{"compound": "YCu4In", "space_group": "F-43m, #216", "system": "p-type carriers", "method": "r2SCAN+SOC", "remark": "The undoped crystal's own electrons and holes change the coefficient by 10 μV/K or more up to 10²⁰ per cm³ at 300 K, up to 10²¹ at 600 K and up to 10²¹ at 900 K, and the second set's often at heavier doping and lower temperature too. Those values hang on the overlap, and on giving electrons and holes the same relaxation time. r2SCAN can close a real gap. HSE06 gives these bands no gap", "Seebeck coefficient (1e+18 cm⁻³ doping, 300 K) [μV/K]": 13, "Seebeck coefficient (1e+19 cm⁻³ doping, 300 K) [μV/K]": 17, "Seebeck coefficient (1e+20 cm⁻³ doping, 300 K) [μV/K]": 46, "Seebeck coefficient (1e+21 cm⁻³ doping, 300 K) [μV/K]": 57}
{"compound": "SrSnO3", "space_group": "Imma", "system": "Sn 3d core level, reference: white tin, in space group 141", "method": "r²SCAN", "binding energy with respect to the top of the valence band [eV]": 484.28, "BE shift [eV]": -0.62, "initial-state component of the XPS chemical shift [eV]": -2.40, "final-state contribution to the CLS [eV]": 1.78}
{"compound": "ZnIn4P4Se", "space_group": "R3m", "method": "HSE06", "remark": "without LO-TO splitting", "highest phonon wavenumber at q = 0 (without LO–TO splitting) [cm^-1]": 355}
{"compound": "LaMgCu", "space_group": "C2/m, #12", "method": "r²SCAN", "Cu–Cu nearest-neighbor distance [Å]": 2.67, "shortest Mg–Cu bond length [Å]": 2.70, "shortest La–Cu bond length [Å]": 2.86}
{"compound": "SiP (silicon phosphide)", "space_group": "P-3m1, #164", "method": "r2SCAN+rVV10", "cell volume per atom [Å^3/atom]": 20.7, "expt.": "SiP (Cmc21): volume 20.64 Å³/atom (293 K, diffraction)"}
{"compound": "Ca2AuP2", "space_group": "C2/m, #12", "method": "r²SCAN", "cell volume per atom [Å^3/atom]": 21.8}
{"compound": "LiErSe2", "space_group": "R-3m, #166", "method": "r²SCAN", "Vzz(Li) [×10²¹ V/m²]": 0.01, "asymmetry parameter of the electric field gradient at Li": 0.00, "absolute value of the nuclear quadrupole coupling constant of lithium [MHz]": 0.010, "Li NQR frequency ν_NQR (highest line) [MHz]": 0.005, "Vzz(Se) [×10²¹ V/m²]": -0.35, "asymmetry parameter of the electric field gradient at Se": 0.00}
{"compound": "Hf3IrN", "space_group": "Cmcm, #63", "method": "r²SCAN", "CIELAB lightness": 76, "color coordinate a*": -2, "yellowness (b*)": 6, "C* value in CIELAB color space": 7}
{"compound": "Hf2FeIr", "space_group": "P4/mmm, #123", "method": "r²SCAN", "unscreened plasma energy of the conduction electrons [eV]": 4.70, "lowest principal unscreened plasma frequency [eV]": 4.45, "energy of the lowest plasmon mode [eV]": 15.60, "solar absorptance of an opaque sample [%]": 46, "T_vis of a 10 nm film [%]": 28, "width of the hyperbolic region [eV]": 0.00}
{"compound": "Pu3Ga4Al7", "space_group": "C2/m", "method": "r²SCAN", "density of states at the Fermi level with spin-orbit coupling [per eV per atom]": 0.71}
{"compound": "Cs2V5O13", "space_group": "I4mm", "system": "(110) surface, ending in O over O, half a plane of Cs, V and 2 O, from the bulk band edges", "method": "r2SCAN+U", "conduction band minimum below the vacuum level [eV]": 4.43}
{"compound": "4H-silicon carbide", "space_group": "P63mc, #186", "system": "As–O defect pair (As_Si–O_i)", "method": "HSE06", "trap level Et − Ev (1+/1-) [eV]": 2.17, "trap depth Ec − Et (1+/1-) [eV]": 0.97}